Task: estimate the r²SCAN result for Mo₂As₃ (C2/m, no. 12).
Answer: bulk modulus K 124 GPa

Task: estimate the PBEsol+DMFT result for MgVGe (P4/nmm, no. 129) (at 4 GPa).
Answer: largest paramagnetic-state d-shell local moment at long times 0.257 μ_B, max. d-shell μ_inst 1.906 μ_B and quasi-particle mass in units of the bare band mass 1.324

Q: What does GGA-PBEsol give for Pb2Mg6Se4Te3S (Fmm2) (-1% biaxial strain in the (001) plane)?
A: The volume per atom is 31 Å³/atom.

Q: What does r²SCAN give for Sc₃InO (Pm3̄m, no. 221)?
A: The wavelength of the reflectance dip is 620 nm and the reflectivity at the dip is 46 %.

Q: What does PET-OMat-S (machine-learned potential) give for tungsten semicarbide (P3̄1m, no. 162) (-0.8% uniaxial strain along [0001])?
A: The volume per atom is 13 Å³/atom.

Q: What does r2SCAN+rVV10 give for Ba2BiBr (R-3m)?
A: The calculated minimum direct band gap is 1.110 eV.

Q: What does r²SCAN give for Ca₂Pd₂Pt (C2/c, no. 15)?
A: The principal component of the electric field gradient at the calcium site is 0.99 ×10²¹ V/m², the calcium electric field gradient (EFG) asymmetry parameter is 0.81, the unsigned quadrupole coupling constant (QCC) of Ca is 0.975 MHz, the highest pure quadrupole resonance frequency of calcium is 0.194 MHz, the principal component of the electric field gradient at the palladium site is 11.4 ×10²¹ V/m² and the palladium electric field gradient (EFG) asymmetry parameter is 0.40.

Q: What does r2SCAN+U give for Li₄Ni₃Ti₃Sb₂O₁₆ (Cm, no. 8)?
A: The lowest E_f (antisite pair) is -0.86 eV.

Q: What does r²SCAN give for CaPd2In2 (P4/nmm)?
A: The per-atom electron population of the occupied Pd(4d) states is 9.4, the occupied Pd 4d band centre relative to EF is -3.13 eV, the per-atom electron population of the occupied In(5s) states is 1.3, the occupied In 5s band centre relative to EF is -5.76 eV, the per-atom electron population of the occupied In(5p) states is 2.2 and the occupied In 5p band centre relative to EF is -2.57 eV.

Q: What does r²SCAN give for calcium dihydrogen diphosphate(010) (C2/c, no. 15) (terminated by 2 H over 2 O and 2 O, from the bulk band edges)?
A: The E_vac − E_CBM is 1.9 eV.

Q: What does v2-sregTM give for MnFePtNi5 (Amm2) (on the lattice of MnFeCoNi5)?
A: The electronic DOS in a window of about ±0.2 eV centered on the Fermi energy is 0.598 states/eV per atom, the spin polarization near the Fermi level is -36.01 % and the largest atomic spin magnetic moment is 3.367 μ_B.

Task: estimate the r2SCAN+U result for Ca₂CoReO₆ (P2₁/c, no. 14).
Answer: 46 component of the elastic stiffness tensor in Voigt notation -0.5 GPa

Task: estimate the GGA-PBEsol result for antifluorite magnesium silicide(311) (22.9 Å film).
Answer: γ_surf 1.3 J/m²

Task: estimate the GGA-PBEsol result for Ca₂Pb₂SbPAs₂ (P1, no. 1).
Answer: volume per atom 30 Å³/atom

Q: What does r²SCAN give for Sr₂AlPaO₆ (P2₁/c, no. 14)?
A: The average volume of strontium atoms by Bader partitioning is 16.2 Å^3, the average volume of aluminum atoms by Bader partitioning is 3.3 Å^3, the average volume of protactinium atoms by Bader partitioning is 14.9 Å^3 and the average volume of oxygen atoms by Bader partitioning is 13.7 Å^3.

Q: What does GGA-PBEsol give for a La_Y center in rock salt yttrium mononitride (1 in 27)?
A: The substitutional energy is 1.4 eV.

Q: What does r2SCAN+SOC give for strontium bromate (Cc, no. 9)?
A: The spin-orbit-induced spin splitting in the valence band is 2 meV and the CB spin splitting is 33 meV.

Task: estimate the r2SCAN+U result for Ca₃LaFe₄O₁₂ (Pm, no. 6).
Answer: ⟨q_Bader⟩(Ca) 1.62 e, ⟨q_Bader⟩(La) 2.16 e, ⟨q_Bader⟩(Fe) 1.95 e and ⟨q_Bader⟩(O) -1.23 e

Task: estimate the HSE result for VIr₅ (P4/mmm, no. 123).
Answer: volume per atom 14 Å³/atom

Task: estimate the r2SCAN+rVV10 result for SrBi₃ (Pm3̄m, no. 221).
Answer: unscreened Drude plasma energy 6.68 eV, first (lowest) plasmon energy 12.62 eV, localised surface plasmon Q factor (−ε1/ε2) for 633 nm light 1.2, total solar absorptance of an opaque surface 23 %, visible light transmittance of a 10 nm film 23 % and mean imaginary dielectric constant ε₂ due to interband transitions at wavelengths of 800 to 2500 nm 46

Task: estimate the r²SCAN result for Sc₆Fe₂Hg(010) (Immm, no. 71).
Answer: work function φ 2.9 eV

When C6H5O2N (P-1) is measured, the volume is 9.91 Å³/atom (295 K, diffraction).
Q: What does r2SCAN+rVV10 give for C₆H₅O₂N (P1̄, no. 2)?
A: The volume per atom is 9 Å³/atom.

Q: What does r2SCAN with HSE06 band edges give for an Oᵢ center in MgHgO₂ (R3̄m, no. 166) (in equilibrium with the phases into which the crystal would decompose)?
A: The formation energy in the +1 charge state with the Fermi level at the valence band maximum is 1.97 eV, the formation energy in the 0 charge state with the Fermi level at the valence band maximum is 2.75 eV, the formation energy in the -1 charge state with the Fermi level at the valence band maximum is 5.52 eV and the formation energy in the -2 charge state with the Fermi level at the valence band maximum is 8.05 eV.

Q: What does r²SCAN give for Rh₂FeSn (I4/mmm, no. 139)?
A: The lowest E_f (antisite pair) is 1.12 eV.

Task: estimate the HSE06+SOC result for holes in arsenic(V) sulfide (Fdd2, no. 43).
Answer: thermoelectric power at 900 K and a carrier density of 1e+18 cm⁻³ 752 μV/K, thermoelectric power at 900 K and a carrier density of 1e+19 cm⁻³ 554 μV/K, thermoelectric power at 900 K and a carrier density of 1e+20 cm⁻³ 356 μV/K and thermoelectric power at 900 K and a carrier density of 1e+21 cm⁻³ 162 μV/K

Q: What does r²SCAN give for Ag₂BiSnSe₄ (R3m, no. 160)?
A: The volume per atom is 24 Å³/atom.

Q: What does r²SCAN give for BaMg₃(P₂O₇)₂ (P2₁/c, no. 14) (at 600 K)?
A: The median free path ℓ of the phonons that carry heat is 16 nm, the median group velocity of heat-carrying phonons is 3.4 km/s and the κ-weighted median phonon relaxation time is 4.6 ps.

Q: What does r²SCAN give for Ca₅Mg₁₉Si₁₂ (P6̄2m, no. 189)?
A: The ⟨q_Bader⟩(Ca) is 1.41 e, the ⟨q_Bader⟩(Mg) is 1.53 e and the ⟨q_Bader⟩(Si) is -3.01 e.

Q: What does HSE give for Co₄Cu (P6̄m2, no. 187) (remark: doubtful: the run may have ended in a false, metastable or unconverged electronic or spin state)?
A: The formation enthalpy is 0.0 eV atom⁻¹.

Q: What does r²SCAN give for FeRh3Ga2 (P-3m1)?
A: The abs. cross section per particle volume (small sphere in water, 400–700 nm) is 10 μm²/μm³ and the abs. cross section per particle volume (small sphere in water, 700–1350 nm) is 5.5 μm²/μm³.

Task: estimate the r2SCAN+U result for MnSc₂CrO₆ (P2₁/c, no. 14).
Answer: square root of the per-axis mean-square displacement (MSD) of Mn at 298 K 0.064 Å, square root of the per-axis mean-square displacement (MSD) of Sc at 298 K 0.066 Å, square root of the per-axis mean-square displacement (MSD) of Cr at 298 K 0.055 Å and square root of the per-axis mean-square displacement (MSD) of O at 298 K 0.073 Å

Q: What does HSE06+D3 give for spinel mercury indium sulfide?
A: The formation enthalpy is -0.6 eV atom⁻¹.